{"compound": "Ni6Ge2As", "space_group": "P-62m, #189", "method": "DFT-r2SCAN", "density [g/cm³]": 8.83, "energy above competing phases [meV/atom]": 11, "cohesive energy [eV/atom]": 4.53, "states at Fermi level [per eV per atom]": 0.22}
{"compound": "ordered Mg0.5Zn0.5O", "space_group": "P-6m2, #187", "system": "+1% uniaxial strain along [1-100]", "method": "DFT-PBEsol", "lattice constant a [Å]": 3.492, "lattice constant c [Å]": 4.273, "density [g/cm³]": 4.513, "mean distance to the nearest neighbour [Å]": 2.008, "shortest distance from Zn to its first shell of neighbours [Å]": 2.008, "longest distance from Zn to its first shell of neighbours [Å]": 2.137}
{"compound": "aluminum nitride (AlN)", "system": "-1.5% uniaxial strain along [1-100]", "measured": "unstrained AlN (wurtzite, P63mc): band gap 6.28 eV (300 K)", "method": "r2SCAN+D3(BJ)", "calculated band gap [eV]": 5.01}
{"compound": "rubidium thallium selenide (Rb2Tl2Se5)", "space_group": "C2/c, #15", "method": "r2SCAN+rVV10", "formation energy [eV/atom]": -0.66}
{"compound": "Al18Ga28In2N48 doped with carbon and strained to +2%", "method": "HSE (32% exact exchange)", "energy over the unstrained binaries [meV per cation]": 33}
{"compound": "CsBe2(BO3)F2", "space_group": "R32, #155", "method": "DFT-r2SCAN", "density [g/cm³]": 3.36, "energy above competing phases [meV/atom]": -27, "cohesive energy [eV/atom]": 5.79}
{"compound": "Ni2SiP", "space_group": "P212121, #19", "method": "DFT-PBE", "volume [Å³/atom]": 12.8}
{"compound": "CdMnOF2", "space_group": "Cc, #9", "method": "a learned potential, quasi-harmonic to first order, on a structure that the potential relaxed and DFT didn't", "mean linear thermal expansion at 300 K by a learned potential [10⁻⁶/K]": 8.2, "mean linear thermal expansion from 300 to 1000 K by a learned potential [10⁻⁶/K]": 9.5, "mean Grüneisen parameter at 300 K by a learned potential": 0.75, "thermal pressure coefficient at 300 K by a learned potential [MPa/K]": 1.96}
{"compound": "AlBAs2", "space_group": "R3m, #160", "system": "-0.8% biaxial strain in the (0001) plane", "method": "DFT-PBEsol", "volume [Å³/atom]": 17.9}
{"compound": "PbGaI5", "space_group": "I-4", "method": "r2SCAN+rVV10", "formation energy [eV/atom]": -0.58}
{"compound": "sodium scandium aluminum fluoride (Na3ScAl2F12)", "space_group": "C2, #5", "method": "r2SCAN, of the electrons alone, at long wavelengths", "refractive index": 1.342, "birefringence": 0.014}
{"compound": "ordered GaSe0.5S0.5", "space_group": "R3m, #160", "system": "2D form, 2 layers", "method": "PBE+D3(BJ)", "cleavage energy [J/m2]": 0.30}
{"compound": "NaMnCd3P3", "space_group": "R3m", "method": "r2SCAN+rVV10", "density [g/cm³]": 4.92, "energy above competing phases [meV/atom]": 43, "cohesive energy [eV/atom]": 2.72}
{"compound": "silver sulfide (Ag2S)", "space_group": "Cmcm, #63", "system": "(010) facet, 6.9 Å film", "measured": "bulk Ag2S (P21/c): band gap 1.1 eV (approximate)", "method": "HSE06@PBE", "calculated smallest direct gap [eV]": 2.985}
{"compound": "La4Mn3NiSi4", "space_group": "Pmm2", "method": "MACE-MPA-0 (machine-learned potential)", "shear modulus (Hill average) [GPa]": 24.63, "Young's modulus (Hill average) [GPa]": 62.14, "Poisson's ratio (Hill average)": 0.262, "longitudinal speed of sound in a polycrystal [km/s]": 3.584, "transverse speed of sound in a polycrystal [km/s]": 2.037, "elastic Debye temperature [K]": 245.2}
{"compound": "Au", "space_group": "Fm-3m", "system": "at 6 GPa", "measured": "Au (Fm-3m) at ambient pressure: band gap 0 eV (a metal, no gap)", "method": "MS2", "calculated band gap [eV]": 0.00}
{"compound": "MoSI", "space_group": "C2/m, #12", "method": "r2SCAN+rVV10", "magnetic moment [μB/atom]": 0.00}
{"compound": "Na2Cu2Mn3O10", "space_group": "C2/m", "method": "r2SCAN+U", "volume [Å³/atom]": 11.7}
{"compound": "Co2NbSi", "space_group": "I4/mmm", "system": "no spin", "method": "DFT-r2SCAN", "volume [Å³/atom]": 12.3}
{"compound": "Zr3N3IF3", "space_group": "P-1, #2", "method": "r2SCAN+rVV10", "formation energy [eV/atom]": -2.46}
{"compound": "BeCdSi2P4", "space_group": "I-42m", "method": "DFT-PBE", "magnetic moment [μB/atom]": 0.00}
{"compound": "Zn2InSi2As5", "space_group": "C2221, #20", "method": "r2SCAN+rVV10", "formation energy [eV/atom]": -0.27}
{"compound": "lanthanum sulfide (La2S3)", "space_group": "Pnma, #62", "measured": "formation enthalpy -1184 kJ/mol", "method": "r2SCAN+rVV10", "formation energy [eV/atom]": -2.54}
{"compound": "Rb4BiSnI3", "space_group": "P-3m1", "method": "r2SCAN+rVV10", "volume [Å³/atom]": 44.5}
{"compound": "Li7Pd2 intermetallic", "space_group": "P-3m1, #164", "method": "DFT-r2SCAN", "formation energy [eV/atom]": -0.24}
{"compound": "CoCrO4", "space_group": "Cmcm", "system": "start: r²SCAN", "method": "G0W0@r2SCAN", "band gap by G0W0 from r2SCAN [eV]": 1.87, "least direct gap within one spin by G0W0 from r2SCAN [eV]": 1.91, "splitting of the conduction edge between the spins by G0W0 from r2SCAN [eV]": 0.00, "splitting of the valence edge between the spins by G0W0 from r2SCAN [eV]": 0.00}
{"compound": "CaPoO3", "space_group": "R-3, #148", "method": "DFT-r2SCAN", "density [g/cm³]": 6.40, "cohesive energy [eV/atom]": 4.56}
{"compound": "CsPbClF2", "space_group": "Cm, #8", "method": "r2SCAN+rVV10", "static dielectric constant": 14.5}
{"compound": "Li3Ge", "space_group": "Fm-3m", "method": "DFT-PBEsol", "volume [Å³/atom]": 14.6}
{"compound": "YTaO4", "space_group": "I-4m2", "method": "SevenNet-0 (machine-learned potential)", "highest zone-centre vibration of the computed cell [cm⁻¹]": 690.8}
{"compound": "perovskite KMgF3", "space_group": "Pm-3m, #221", "measured": "highest zone-centre phonon 498 cm⁻¹ (cubic perovskite, highest of three infrared-active f1u modes, infrared absorption)", "method": "DFT-PBEsol", "remark": "without LO-TO splitting", "highest zone-center phonon [cm-1]": 469}
{"compound": "potassium rhodium oxide (K2RhO2)", "space_group": "Immm, #71", "method": "DFT-r2SCAN", "density [g/cm³]": 4.33, "energy above competing phases [meV/atom]": 51, "cohesive energy [eV/atom]": 3.71, "states at Fermi level [per eV per atom]": 0.26}